Simulation summary

DFT-r2SCAN predicts that Fe4TaZr3 (space group P4/mmm) has an average volume per atom of 15.6 A^3/atom. DFT-HSE06 gives GaRuBa2O6 (space group Fm-3m) (remark: not the ground state) an average volume per atom of 12.6 A^3/atom. DFT-r2SCAN predicts that SnCa6S8 (space group Fm-3m) has an average volume per atom of 24.3 A^3/atom. DFT-r2SCAN predicts that VNb2O3 (space group P4/mmm) has an average volume per atom of 11.8 A^3/atom. r2SCAN+rVV10 gives K6OSe2 (space group P-3m1) an average volume per atom of 27.9 A^3/atom. DFT-r2SCAN predicts that Sn8AuNi (space group C222) (-3% (001) biaxial strain) has an average volume per atom of 23.1 A^3/atom. vdW-DF2 gives Cs3Ag2I (space group P4/mmm) an average volume per atom of 49.9 A^3/atom. r2SCAN+rVV10 predicts that SnHgCs2Te4 (space group I-42m) has an average volume per atom of 38.8 A^3/atom. PET-OMAD-S (machine-learned potential) gives AlGa3P2As2 (space group Pmm2) an average volume per atom of 21.4 A^3/atom. DFT-PBEsol predicts that SnNiPtMn (space group F-43m) (at p = 4 GPa) has an average volume per atom of 14.5 A^3/atom. DFT-PBEsol predicts that FePt (space group Pm-3m) (remark: not the ground state) has an average volume per atom of 13.7 A^3/atom. Measurements on FePt (P4/mmm) find a volume of 13.70 Å³/atom (diffraction). DFT-r2SCAN predicts that Ag3GeS4 (space group Pmn21) has an average volume per atom of 22.3 A^3/atom. r2SCAN+rVV10 gives LiRb2GeBr5 (space group Cmc21) an average volume per atom of 31.5 A^3/atom. DFT-r2SCAN gives Ru4ZrHf5 (space group P4/mmm) an average volume per atom of 17.9 A^3/atom. DFT-PBEsol gives ZnMg3O4 (space group Pmmm) an average volume per atom of 9.4 A^3/atom. DFT-r2SCAN predicts that Hf6ZnSn2 (space group P-62m) has an average volume per atom of 21.2 A^3/atom. PET-OMat-S+D3(BJ) (machine-learned potential) predicts that C12H10CuN12 (space group P-1) (-0.75% (001) biaxial strain) has an average volume per atom of 10.8 A^3/atom. In the lab, unstrained C12H10CuN12 (P-1) shows a volume of 10.92 Å³/atom (293 K, diffraction). DFT-r2SCAN predicts that Pt2IrFe (space group Cmmm) has an average volume per atom of 14.4 A^3/atom. DFT-PBEsol gives ZnRh7 (space group Fm-3m) an average volume per atom of 13.5 A^3/atom. revPBE+D3 gives CdCu2SiS4 (space group Pmn21) an average volume per atom of 18.5 A^3/atom. In experiments on CdCu2SiS4 (Pmn21), the volume is 19.24 Å³/atom (diffraction). BEEF-vdW gives alpha-AgGaO2 (space group R-3m) an average volume per atom of 12.7 A^3/atom. Measurements on AgGaO2 (Pna21) find a volume of 13.59 Å³/atom (293 K, diffraction). DFT-PBEsol gives CrAs2 (space group Pnn2) (at 10 GPa) an average volume per atom of 15.6 A^3/atom. DFT-PBEsol predicts that Bi2S2Te (space group I4/mmm) has an average volume per atom of 26.8 A^3/atom. PET-OMAD-S (machine-learned potential) gives alpha-PbO2-type silica an average volume per atom of 7.7 A^3/atom. Experimentally, SiO2 (P3221) has a volume of 12.56 Å³/atom (diffraction). DFT-r2SCAN predicts that RuNb2 (space group P-3m1) has an average volume per atom of 16.4 A^3/atom. DFT-r2SCAN gives SnGaV (space group Pnma) an average volume per atom of 19.0 A^3/atom. DFT-PBEsol predicts that Pt4Zr2HfGe4 (space group Immm) (at p = 6 GPa) has an average volume per atom of 16.4 A^3/atom. PET-OMat-S (machine-learned potential) predicts that NbHf3TiTaSi4 (space group Pm) has an average volume per atom of 16.9 A^3/atom. HISS gives Cu3TlSeS (space group C2/m) an average volume per atom of 19.5 A^3/atom. DFT-r2SCAN gives ZrInCuS3 (space group Cmcm) an average volume per atom of 21.1 A^3/atom. DFT-r2SCAN gives Ga5AgMg4 (space group P4/mmm) an average volume per atom of 18.0 A^3/atom. DFT-r2SCAN predicts that Y2DyK3O6 (space group C2/m) has an average volume per atom of 16.0 A^3/atom.